DFT results

| compound | symmetry | case | experiment | theory | remark | result |
|---|---|---|---|---|---|---|
| Ag1 F6 Ni1 Zn1 | C2/c | - | - | r2SCAN+U and HSE06 | - | electronic permittivity 2.89; ionic permittivity 3.58; refractive index 1.70; birefringence 0.122; reflectance below the gap 0.067; electronic polarisability 10.4 Å³ per formula unit |
| Pd2 Si2 Y1 | I4/mmm | (101) facet, terminated by Pd over Si | - | r2SCAN meta-GGA | - | work function 4.88 eV |
| Hf1 Li2 Pd2 | I4/mmm | - | - | r2SCAN meta-GGA | - | states at the Fermi level 0.44 per eV per atom |
| Lu<sub>3</sub>Al<sub>5</sub>O<sub>12</sub> garnet | - | Si at the Al position (Si<sub>Al</sub>), Wyckoff position 24d at (0.38, 0, 0.25), chemical potential limit that minimizes the defect formation energy | - | r2SCAN with HSE06 band edges | further charges may be stable | formation energy with Fermi level at valence band top (charge +1) -4.41 eV; formation energy with Fermi level at valence band top (charge -1) 8.57 eV |
| As1 Ca1 Cu1 | P6<sub>3</sub>/mmc | Ca vacancy (V<sub>Ca</sub>) | - | HSE06 hybrid DFT | - | transition level above valence band (0/-1) 0.00 eV; transition level below conduction band (0/-1) 0.52 eV; transition level above valence band (-1/-2) 0.03 eV; transition level below conduction band (-1/-2) 0.49 eV |
| Cu1 In1 Ni2 | I4/mmm | - | - | r2SCAN meta-GGA | - | resistivity at 300 K 4.6 μΩ cm |
| Na4SnO3 | Cc | - | - | r2SCAN meta-GGA | signs depend on the cell's orientation | second-harmonic coefficient (d31) -8.03 pm/V; second-harmonic coefficient (d13) 4.03 pm/V; second-harmonic coefficient (d11) 3.55 pm/V; second-harmonic coefficient (d32) 1.56 pm/V; second-harmonic coefficient (d33) 1.13 pm/V; second-harmonic coefficient (d12) -0.89 pm/V |
| sodium pentafluorotellurate(IV) | Pnma | - | - | HSE06 hybrid DFT | - | calculated least direct gap 6.91 eV; calculated band gap with spin-orbit coupling 6.80 eV; calculated least direct gap with spin-orbit coupling 6.80 eV |
| Mo1 Nb5 W4 | P4/mmm | - | - | r2SCAN meta-GGA | - | mean Bader charge (Nb) 0.66 e; mean Bader charge (W) -0.69 e; mean Bader charge (Mo) -0.54 e |
| Au2 Zn1 | I4/mmm | - | - | r2SCAN meta-GGA | - | states at the Fermi level per eV per atom of its element (Au 5d) 0.066; states at the Fermi level per eV per atom of its element (Zn 3d) 0.006 |
| non-crystalline 52.3SnO<sub>2</sub>·16.3Ga<sub>2</sub>O<sub>3</sub>·23.3SiO<sub>2</sub>·8.1HfO<sub>2</sub> | - | - | - | r2SCAN+rVV10 | a learned potential made the glass | density 5.589 g/cm³; Young's modulus 107.197 GPa; mean coordination of the cations 5.202; mean bond length 1.962 Å; formation energy -2.164 eV/atom |
| Ag1 La1 Te1 | P4/nmm | uniaxial strain ∥ [100]: +1.5% | - | HISS | - | volume 30.1 Å³ per atom |
| Co4 O8 Sr1 | C2/m | temperature: 600 K | - | r2SCAN+U | - | frequency below which heat is carried (50%) 180 cm-1; frequency below which heat is carried (90%) 358 cm-1 |
| paracelsian-type SrGa<sub>2</sub>Si<sub>2</sub>O<sub>8</sub> | - | Ga-on-Sr antisite (Ga<sub>Sr</sub>), at the defect's most favorable μ limit | - | r2SCAN with HSE06 band edges | - | formation energy with Fermi level in mid gap 2.90 eV |
| Cl2 I4 Rb2 Tc1 | C2/m | - | - | r2SCAN+rVV10 | - | electron density of states mass 7.8 m_e; effective density of conduction states at 300 K 5.5e+20 per cm³; distance to the next conduction band of its spin 0.04 eV; hole mass 0.86 m_e; hole density of states mass 1.4 m_e; effective density of valence states at 300 K 4e+19 per cm³ |
| corderoite (Hg<sub>3</sub>S<sub>2</sub>Cl<sub>2</sub>) | - | - | - | r2SCAN and r2SCAN+rVV10 | - | electronic permittivity 4.93; ionic permittivity 7.69; refractive index 2.22; birefringence 0.000; reflectance below the gap 0.144; electronic polarisability 24.2 Å³ per formula unit |
| orthorhombic As<sub>2</sub>O<sub>5</sub>(101)/rhombohedral Al<sub>2</sub>O<sub>3</sub>(0001) stack | - | - | - | r2SCAN+rVV10 with HSE06 band edges | - | valence offset (film less substrate) -0.604 eV; conduction offset (film less substrate) -5.01 eV |
| Al4 Fe1 Ge2 Sc2 | I4/mmm | - | - | r2SCAN meta-GGA | - | bulk modulus 99 GPa |
| Al1 As2 Ga5 P4 | P3m1 | - | - | GFN1-xTB (tight binding) | - | lowest optical phonon at the zone centre (negative if imaginary) 33.20 cm⁻¹ |
| Na3BiMg2O6 | C2/m | at 300 K | - | r2SCAN meta-GGA | - | median free path (heat carriers) 29 nm; median speed (heat carriers) 3.4 km/s; median lifetime (heat carriers) 7.7 ps |
| Al2MoO6 | P42/mnm | Al vacancy | - | r2SCAN with HSE06 band edges | - | zero phonon line (hole capture at charge 0) 1.16 eV; classical barrier to nonradiative capture (hole capture at charge 0) 0.00 eV |
| MnP3O9 | Cc | - | - | r2SCAN+U | - | nearest neighbours (P–O) 1.47 Å; nearest neighbours (Mn–O) 1.90 Å |
| Au2 Mn1 Pt9 | P4/mmm | - | - | OFR2 | - | density of states within about 0.4 eV of the Fermi level 0.924 states/eV per atom; spin polarisation near the Fermi level 6.12 %; largest spin moment on one atom 3.830 μB |
| Cu1 Sc1 Te2 | R3m | - | - | r2SCAN+rVV10 | - | mean electron mass 0.62 electron masses |
| Be1 Cd3 Se4 | P-43m | Se vacancy (V<sub>Se</sub>) | - | DD-RSH-CAM | - | transition level above valence band (+2/0) 1.31 eV; transition level below conduction band (+2/0) 1.29 eV |
| InGa4N5 | I-4m2 | - | In0.20Ga0.80N (alloy, P63mc): band gap 2.4 eV (film, 298 K, n-type, corrected for Fermi energy using interpolated electron mass, resonant Raman scattering) | evGW@r2SCAN | - | calculated band gap 2.29 eV |
| calcium iridate | P6<sub>3</sub>22 | - | - | DFT-LDA | - | density of states within about 0.2 eV of the Fermi level 0.536 states/eV per atom |
| calcium metagermanate perovskite | Pnma | - | - | r2SCAN meta-GGA | - | electronic permittivity 4.08; ionic permittivity 14.0; refractive index 2.02; birefringence 0.008; reflectance below the gap 0.114; electronic polarisability 6.26 Å³ per formula unit |
| BaHgSiSe4 | Ama2 | - | - | r2SCAN+rVV10 | - | field gradient Vzz (Ba) 5.45 ×10²¹ V/m²; field gradient's asymmetry (Ba) 0.75; quadrupole coupling size (Ba) 31.1 MHz; highest NQR line (Ba) 17.0 MHz; field gradient Vzz (Si) -0.96 ×10²¹ V/m²; field gradient's asymmetry (Si) 0.70 |
| alpha-bismuth tetratitanate | - | - | volume 12.20 Å³/atom (diffraction) | HSE06 hybrid DFT | - | volume 12.2 Å³ per atom |
| As1 Sr2 Zn1 | Amm2 | - | - | r2SCAN+rVV10 | - | nearest neighbours (Zn–As) 2.76 Å; nearest neighbours (Sr–As) 3.23 Å; nearest neighbours (Sr–Zn) 3.24 Å |
| C4H6CdO2S4 | C2/c | - | - | r2SCAN+rVV10 | - | rms displacement along one axis at 298 K (Cd) 0.168 Å; rms displacement along one axis at 298 K (H) 0.243 Å; rms displacement along one axis at 298 K (C) 0.149 Å; rms displacement along one axis at 298 K (O) 0.152 Å; rms displacement along one axis at 298 K (S) 0.145 Å |